Calculated properties

With HSE06, we obtain for a neutral O vacancy in Sr2OsO6 (P-3) (27-atom cell) (remark: doubtful) a calculated widest gap near the Fermi level of 0.752 eV.
Calculations on Ba3Zn4Ga2 (C2/m) with r²SCAN yield a field gradient Vzz (Ga) of 0.44 ×10²¹ V/m², a field gradient's asymmetry (Ga) of 0.25, a quadrupole coupling size (Ga) of 1.82 MHz and a highest NQR line (Ga) of 0.918 MHz.
With r2SCAN with HSE06 band edges, we obtain for the molybdenum interstitial (Mo_i) in Si2(CN2)N2 (Aea2) a transition level above valence band (+2/+1) of 1.26 eV, a transition level below conduction band (+2/+1) of 4.51 eV, a transition level above valence band (+1/0) of 2.13 eV and a transition level below conduction band (+1/0) of 3.64 eV.
Calculations on Ge18Si7Se75 glass with r2SCAN+D3 (remark: a learned potential made the glass) yield a formation energy of -0.182 eV/atom.
Calculations on the (10-10) surface of PbMg17Zn18Se18S18 (P3m1) with r²SCAN yield a surface energy of 0.43 J/m2.
With r²SCAN, we obtain for Na4NiCr3Se8 (R-3m) a states at the Fermi level per eV per atom of its element (Ni 3d) of 0.42, a states at the Fermi level per eV per atom of its element (Cr 3d) of 0.039 and a states at the Fermi level per eV per atom of its element (Se 4p) of 0.18.
Calculations on Pd2GaAlGe4Ir4Te6 (P21) with HSE06 yield a calculated least direct gap of 0.97 eV.
Calculations on Ba2Zn2As2O (P63/mmc) with r2SCAN shifted to the HSE06 gap yield a refractive index at 589 nm (across c) of 3.83 and a refractive index at 589 nm (along c) of 2.88.
With r²SCAN, we obtain for a crystalline Pt3Ag gate electrode on amorphous Al2O3, interfacial oxygen 2 nm⁻² (remark: a learned potential made the glass) a work function of the parted electrode of 5.682 eV and a unrelaxed work of separation of 1.375 J/m².
Calculations on CuAu-ordered InCuS2 (P-4m2) with HSE06 yield a mean electron effective mass of 0.15 m_e. When InCuS2 (I-42d) is measured, the electron mass is 0.16 m_e.
With HSE06 + SOC, we obtain for Ag3SeO3F3 (R3) a undoped Seebeck coefficient (a, 600 K) of -640 μV/K, a undoped Seebeck coefficient (a, 900 K) of -451 μV/K, a undoped Seebeck coefficient (c, 600 K) of -789 μV/K and a undoped Seebeck coefficient (c, 900 K) of -534 μV/K.
With r²SCAN, we obtain for TiTaMo (C2/m) a density of 10.72 g/cm³, an energy above competing phases of 8 meV/atom and a states at Fermi level of 0.91 per eV per atom.
With r²SCAN, we obtain for cubic SrMoO3 (210) (Pm-3m) (SrO termination above MoO2) a work function of 2.66 eV.
Calculations on SmMnSbO (P4/nmm) with r²SCAN yield an electron density of states mass of 4.3 m_e, an effective density of conduction states at 300 K of 2.2e+20 per cm³, a distance to the next conduction band of its spin of 0.00 eV, a hole mass of 0.51 m_e, a hole density of states mass of 3.0 m_e and an effective density of valence states at 300 K of 1.3e+20 per cm³.
With r²SCAN, we obtain for the (101) surface of Ba3In2O4S2 (I4/mmm) (8.4 Å film) a surface energy of 0.78 J/m2.
Calculations on ordered Hf0.5Ti1.5CN (Pmmm) with r2SCAN+SOC yield a volume of 10.4 Å³/atom.
Calculations on C10H10Cl2N2O4 (P21/c) with r2SCAN+rVV10 yield an electron mass (along b) of 1.1 m_e and an electron mass (along c) of 13 m_e.
Calculations on Ba2LaNbO6 (I4/m) (-0.8% uniaxial strain along [100]) with r²SCAN yield an energy relative to the unstrained cell of 0.414 meV/atom and a uniaxial stress, positive in tension of -1.032 GPa.
Calculations on BaZnInBi2 (C2/m) with r2SCAN+rVV10 yield an electrons per atom (filled shells, Ba 5p) of 6.0, a band centre from the Fermi level (filled shells, Ba 5p) of -14.51 eV, an electrons per atom (filled shells, Zn 3d) of 10, a band centre from the Fermi level (filled shells, Zn 3d) of -7.56 eV, an electrons per atom (filled shells, In 5s) of 1.4 and a band centre from the Fermi level (filled shells, In 5s) of -5.47 eV.
Calculations on 24R-SiC with r²SCAN yield a nearest neighbours (Si–C) of 1.88 Å.
Calculations on La2Ni5B4 (C2/m) with r²SCAN yield a calculated band gap of 0.00 eV.
Calculations on La2RuC4 (Ibam) with r²SCAN yield a field gradient Vzz (La) of -6.07 ×10²¹ V/m², a field gradient's asymmetry (La) of 0.49, a quadrupole coupling size (La) of 30.2 MHz, a highest NQR line (La) of 6.32 MHz, a field gradient Vzz (Ru) of 9.95 ×10²¹ V/m² and a field gradient's asymmetry (Ru) of 0.50.
With r2SCAN+U, we obtain for TlInNpBr6 (P42nm) an energy above hull of 134 meV/atom and a density of 4.61 g/cm³.
Calculations on NbNi6Ge (P-6m2) with r²SCAN yield a volume of 11.5 Å³/atom.
Calculations on La2PS (R-3m) with r2SCAN+rVV10 yield a states at the Fermi level per eV per atom of its element (La 5d) of 0.54, a states at the Fermi level per eV per atom of its element (La 4f) of 0.092, a states at the Fermi level per eV per atom of its element (P 3p) of 0.066 and a states at the Fermi level per eV per atom of its element (S 3p) of 0.054.
With r²SCAN, we obtain for MnCo3 (Immm) a states at the Fermi level per eV per atom of its element (Mn 3d) of 0.25 and a states at the Fermi level per eV per atom of its element (Co 3d) of 0.48.
Calculations on Rb2CuClF3 (Aea2) with r2SCAN+U yield a Curie temperature of 7.3 K, a mean field temperature of 18 K, a Curie Weiss temperature of 18 K and a magnon bandwidth of 19 meV.
With r²SCAN, we obtain for PrIr3B2 (P6/mmm) a bulk modulus of 230 GPa.
With r²SCAN, we obtain for Sc4Pd3Al (P4/mmm) a plasma frequency of 5.07 eV, a rms Fermi velocity of 5.54 ×10⁵ m/s, a resistivity times mean free path of 11.3 ×10⁻¹⁶ Ω m², a lowest plasma frequency of 4.35 eV, a highest plasma frequency of 5.39 eV and a resistivity times mean free path along best axis of 10.2 ×10⁻¹⁶ Ω m².
Calculations on Ca4La2Sb3O2 (I4/mmm) with r2SCAN+rVV10 yield a quadrupole coupling size (La) of 58.4 MHz, a highest NQR line (La) of 12.5 MHz, a field gradient Vzz (O) of -1.31 ×10²¹ V/m², a field gradient's asymmetry (O) of 0.00, a quadrupole coupling size (O) of 0.813 MHz and a highest NQR line (O) of 0.244 MHz.
Calculations on CsRbCaMgSb2 (Pm) (2:2 superlattice) with PBEsol (remark: doubtful) yield a mean electronic relative permittivity of 7.147 and a long-wavelength refractive index (mean over directions) of 2.674.
With r²SCAN, we obtain for In2Sn (I4/mmm) an elastic constant (C11) of 64.6 GPa, an elastic constant (C12) of 25.2 GPa, an elastic constant (C13) of 39.9 GPa, an elastic constant (C33) of 45.3 GPa, an elastic constant (C44) of 3.3 GPa and an elastic constant (C66) of 1.5 GPa.